First-principles data

formula & symmetry & case & experimental value & method & remark & result \\
\hline
InGa6As7 & #146 & antimony incorporated on the arsenic sublattice (site 2 of 3), 1/14 substitution & - & HSE & doubtful: it includes the strain energy of another functional's geometry & ΔE_sub 0.67 eV \\
LiFeN & #62 & - & - & r²SCAN & - & number of electrons in occupied 3d states per Fe atom 6.3; iron 3d band centre (filled states only, valence band top at zero) -3.00 eV; number of electrons in occupied 2p states per N atom 4.5; nitrogen 2p band centre (filled states only, valence band top at zero) -4.10 eV \\
Ti8MoBi2 & #12 & - & - & r²SCAN & - & mean Bader atomic volume of titanium 14.5 Å3; mean Bader atomic volume of molybdenum 26.2 Å3; mean Bader atomic volume of bismuth 31.6 Å3 \\
FePt2Cu & #166 & - & - & r²SCAN & - & ρ × λ (worst axis) 14.1 ×10⁻¹⁶ Ω m²; charge-current spin polarization P_j 17 % \\
SrPrMgRuO6 & #7 & - & - & r²SCAN+rVV10 & - & mean atomic volume 12.0 Å³/atom \\
La4YN5 & #79 & - & - & HSE & - & calculated band gap E_g 1.02 eV \\
Rb2AuCl & Cmcm & +1.2% uniaxial strain along [010] & - & TM & - & mean atomic volume 35.7 Å³/atom \\
Y2NiPt4Si3 & #115 & - & - & r²SCAN & - & Y-4d N(E_F) per eV per Y atom 0.61; Ni-3d N(E_F) per eV per Ni atom 1.33; Pt-5d N(E_F) per eV per Pt atom 0.41; Si-3p N(E_F) per eV per Si atom 0.40 \\
Ca4AgO5 & #87 & - & - & HSE & - & density of states N(E) averaged over approximately E_F ± 0.2 eV 0.267 states/eV per atom \\
(102)-oriented KSmF4 surface & #62 & terminated by F over KF, from the bulk band edges & - & HSE & 4f levels left out & CBM depth below vacuum -0.56 eV \\
Zn2SiSe4 & #121 & - & - & r²SCAN shifted to the HSE06 gap & - & n_o(589 nm) 2.61; n_c(589 nm) 2.60 \\
Sn3STe5 & P3m1 & - & - & rVV10 & - & lowest optical-branch frequency at the BZ center (negative for an imaginary mode) -36.73 cm-1 \\
CaPdP & #109 & - & - & r²SCAN & - & principal EFG component V_zz at the Ca site -0.28 ×10²¹ V/m²; electric field gradient asymmetry η at the calcium nucleus 0.42; size of the Ca NMR quadrupolar coupling C_Q 0.278 MHz; frequency of the uppermost Ca NQR line 0.059 MHz; principal EFG component V_zz at the P site -1.53 ×10²¹ V/m²; electric field gradient asymmetry η at the phosphorus nucleus 0.58 \\
SrScAlTeSe3 & #39 & - & - & GGA-PBEsol & without LO-TO splitting & highest optical phonon frequency at Γ 381 cm-1 \\
(011)-oriented CaBiVO5 surface & #61 & terminated by O over CaV & - & r²SCAN & - & surface energy 0.80 J/m2 \\
AgPtScO4 & Imma & - & - & r²SCAN & - & energy above the convex hull 91 meV atom⁻¹; E_coh 5.05 eV per atom; crystal density 7.53 g cm⁻³; energy of formation including the spin-orbit interaction -1.644 eV per atom \\
KCeVS4 & #11 & - & - & r²SCAN+rVV10 & - & principal EFG component V_zz at the K site 0.69 ×10²¹ V/m²; electric field gradient asymmetry η at the potassium nucleus 0.19; size of the K NMR quadrupolar coupling C_Q 1.01 MHz; frequency of the uppermost K NQR line 0.509 MHz; principal EFG component V_zz at the V site 3.00 ×10²¹ V/m²; electric field gradient asymmetry η at the vanadium nucleus 0.69 \\
Pt16BiAs & #12 & - & - & LDA & - & calculated band gap E_g 0.00 eV \\
Ba8Ru3N8 & #12 & - & - & r²SCAN & - & magnetic moment 0.00 μB per atom \\
Be2PN3 & Cmc21 & - & - & r²SCAN & - & lowest optical-branch frequency at the BZ center (negative for an imaginary mode) 332.2 cm-1; orientationally averaged electronic relative permittivity ε_r,∞ 4.345; static refractive index n(0) averaged over directions 2.084 \\
Ba2AmTiO6 & #123 & - & - & HSE06 with independent particles, at long wavelengths & - & zero-frequency IPA birefringence from the HSE06 band structure 0.037; static refractive index (HSE06, independent-particle approximation) 2.15 \\
CsCl-type RhMg & #221 & - & a = 3.099 Å (CsCl type, 298 K) & GGA-PBEsol & - & crystal density 7.206 g cm⁻³; mean nearest-neighbour (NN) spacing 2.670 Å; unit-cell parameter a 3.083 Å; mean distance between the magnesium site and the 8 closest atoms 2.670 Å \\
Cs2Cu2F7 & #12 & - & - & r²SCAN & - & electron effective mass 31.00 m₀ \\
RuSe2 & #205 & - & - & r²SCAN & - & centre of the most intense infrared absorption band 276 cm-1; integrated intensity of the strongest infrared absorption band 769 km/mol; sum of IR intensities 929 km/mol; maximum polar LO phonon wavenumber 304 cm-1 \\
AgZn2GaO4 & #121 & zinc-on-gallium antisite defect & - & r²SCAN with HSE06 band edges & - & trap level E_t − E_v (0/1-) 1.05 eV; trap depth E_c − E_t (0/1-) 0.59 eV \\
post-perovskite NaMgF3 & - & - & bulk modulus = 54 GPa (powder, high-pressure XRD equation of state extrapolated to zero pressure) & r²SCAN & - & incompressibility 72 GPa \\
Sc2Ag8Zn & C2/m & - & - & r²SCAN & - & free-carrier plasma energy without interband screening 4.46 eV; lowest bare plasma energy over all polarisations 4.11 eV; energy of the lowest plasmon mode 9.27 eV; plasmonic quality factor −ε_1/ε_2 at 633 nm 0.23; percentage of solar radiation absorbed by an opaque slab 39 %; luminous transmittance of a 10 nm thick film 31 % \\
AgIr3O8 & #71 & - & - & r²SCAN & - & mean atomic volume 11.1 Å³/atom \\
DyFe6GaGe5 & #187 & - & - & r²SCAN+DMFT at 600 K with a fixed double counting & 4f levels left out & magnetic-ion share of the DMFT DOS at the gap edge where that share is smaller (0 if gapless or if a wide band sets the gap) 0.00 % \\
Y2Fe2CSi2 & #12 & 4.5 GPa & - & GGA-PBEsol & - & density of states N(E) averaged over approximately E_F ± 0.2 eV 0.458 states/eV per atom \\
Y2Co3Ni & #166 & - & - & r²SCAN & - & shear elastic modulus 45.7 GPa; tensile modulus 121 GPa; lateral contraction ratio ν 0.32; crystal density 7.38 g cm⁻³; hydrostatic bulk modulus 110 GPa; elastic anisotropy index Aᵁ 0.40 \\
hexagonal SrMnO3 & #194 & - & SrMnO3 (cubic perovskite, Pm-3m): electronic permittivity = 7.6 (ceramic, 300 K, infrared reflectivity above the phonon frequencies) & PBEsol+U & has imaginary modes & ε_inf 6.35; refractive index 2.52; refractive index anisotropy (Δn) 0.343; reflectance in the transparent region below the gap 0.186; electronic dipole polarizability 8.84 Å³ per formula unit; maximum polar LO phonon wavenumber 814 cm-1 \\